Ba3Sn2 in P43212, tetragonal, at 600 K
functional: DFT (r2SCAN)
third- to second-order force ratio F3/F2 in percent at classical thermal displacements: 29
Γ_4ph as a percentage of Γ_total for heat-carrying phonons: 12
coherences' conductivity κC as a percentage of total lattice thermal conductivity: 37

UNCl in P4/nmm, (100) surface, 7.6 Å film
functional: DFT (r2SCAN)
maximum site-projected spin moment: 2.125 μ_B

rutile TiO2 in P42/mnm, tetragonal, Mg_i defect
functional: hybrid DFT (HSE06)
remark: further charges may be stable
E_ZPL (hole capture, initial charge +1): 3.23 eV
relaxation energy for hole capture in charge state +1: 0.85 eV
average vibrational quantum for hole capture by a center of charge +1: 82 meV
Huang–Rhys factor S (lower bound, hole capture, q = +1): 10.3
classical barrier for nonradiative hole capture in charge state +1: 1.67 eV
PL peak position for radiative hole capture by the +1 charge state: 2.38 eV

CuZn2AlSe4 in I-42m, tetragonal
functional: hybrid DFT (HSE06)
calculated Eg^dir: 2.30 eV
calculated band gap including spin-orbit coupling: 2.23 eV

Sr3Zn11 in Immm, orthorhombic
functional: DFT (r2SCAN)
interband contribution to ε2 at 0.5 eV: 101
interband contribution to ε2 at 0.75 eV: 79
interband contribution to ε2 at 1 eV: 50
interband contribution to ε2 at 1.25 eV: 38
interband contribution to ε2 at 1.5 eV: 29
interband contribution to ε2 at 2 eV: 17

cubic BAs(110) deposited on tetragonal CuInSe2(110)
functional: r²SCAN+rVV10 with HSE06 band edges
VBO (BAs − CuInSe2): 0.506 eV
CBO (BAs − CuInSe2): 1.52 eV

Cd2ZnSe3 in P3m1, trigonal, on the lattice of Cd2ZnS3
functional: TASK
calculated bandgap: 2.26 eV
experiment: unstrained Cd2ZnSe3 (alloy, P63mc): band gap = 1.99 eV (295 K, photoluminescence)

Na5Y4Si4O16F in I-4, tetragonal
functional: DFT (r2SCAN)
CBM effective mass: 0.54 m_e

CrPSe3 in P21/m
functional: r²SCAN+rVV10
average Cr Bader charge: 1.22 e
average P Bader charge: 0.36 e
average Se Bader charge: -0.53 e

PbBi6PtI12 in R-3, rhombohedral
functional: r²SCAN+rVV10
conduction-band density-of-states effective mass: 2.9 m_e
conduction band effective density of states Nc at 300 K: 1.2e+20 per cm³
energy separation to the next conduction band: 0.00 eV
hole mass: 0.59 m_e
hole DOS mass mdh: 0.65 m_e
valence band effective density of states Nv at 300 K: 1.3e+19 per cm³

Rb4InAsCl12 in P4/mmm, tetragonal
functional: hybrid DFT (HSE06)
calculated bandgap: 1.58 eV

KCdSb in P4/nmm, tetragonal, Li_Cd defect, in the growth that favours it most
functional: r²SCAN+rVV10 with HSE06 band edges
formation energy ΔEf with the Fermi level at the center of the bandgap: -0.18 eV